DFT (LDA) run on Hf2Ga (I4/mcm) finished: computed band gap Eg = 0.00 eV; vs observed: band gap 0 eV (C16 (Al2Cu type), a metal, no gap)
DFT-HSE06 run on SrCaF₄ (R3̄m, no. 166) finished: computed Eg^dir = 9.23 eV
DFT-r2SCAN run on TaN (P6̄2m, no. 189) finished: cell volume per atom = 11.4 Å3/atom; vs observed: volume 11.34 Å³/atom (diffraction)
DFT-r2SCAN run on Ta2NiSi2 (C2/m) finished: magnetization M = 0.00 μB per atom
DFT-r2SCAN run on Ca₂Cu₃GaSb (P6₃/mmc, no. 194) finished: cell volume per atom = 21.0 Å3/atom
DFT-r2SCAN run on LiCoBeAl (P4mm, no. 99) finished: mass per unit volume = 3.59 g/cc, formation energy ΔEcp relative to the most competing phases = 140 meV atom⁻¹, cohesive energy = 3.61 eV/atom, D(EF) = 0.24 per eV per atom
SCC-DFTB (tight binding) run on Ag (Fm-3m), at 5 GPa finished: computed band gap Eg = 0.00 eV; vs observed: Ag (Fm-3m) at ambient pressure: band gap 0 eV (a metal, no gap)
DFT-r2SCAN run on Ba₃Nb₁₀O₂₀ (P2/m, no. 10) finished: magnetization M = 0.00 μB per atom
Boltzmann equation in r2SCAN run on BaSeO₄ (I4₁/a, no. 88), temperature: 300 finished: lattice thermal conductivity (κxx + κyy + κzz)/3 at 300 K in r2SCAN = 1.35 W/m·K, lowest principal lattice thermal conductivity at 300 K from the phonon Boltzmann equation with r2SCAN force constants = 1.13 W/m·K, ratio of largest to smallest principal lattice thermal conductivity at 300 K from the phonon Boltzmann equation at the r²SCAN level = 1.30, mean relative phonon linewidth at 300 K (BTE, r2SCAN) = 4.7 %, relative coherence contribution to the lattice thermal conductivity at 300 K (BTE, r2SCAN) = 21 %
DFT-PBEsol run on Be₂TeSe (P4̄m2, no. 115) finished: average high-frequency dielectric constant = 6.922, long-wavelength index of refraction (isotropic average) = 2.631
DFT-r2SCAN run on ScOsZn (Cmcm, no. 63) finished: cell volume per atom = 16.2 Å3/atom
DFT-PBE run on MnCrGe₂(110) surface (Fm3̄m, no. 225), t_film = 4.1 Å finished: magnetization M = 1.28 μB per atom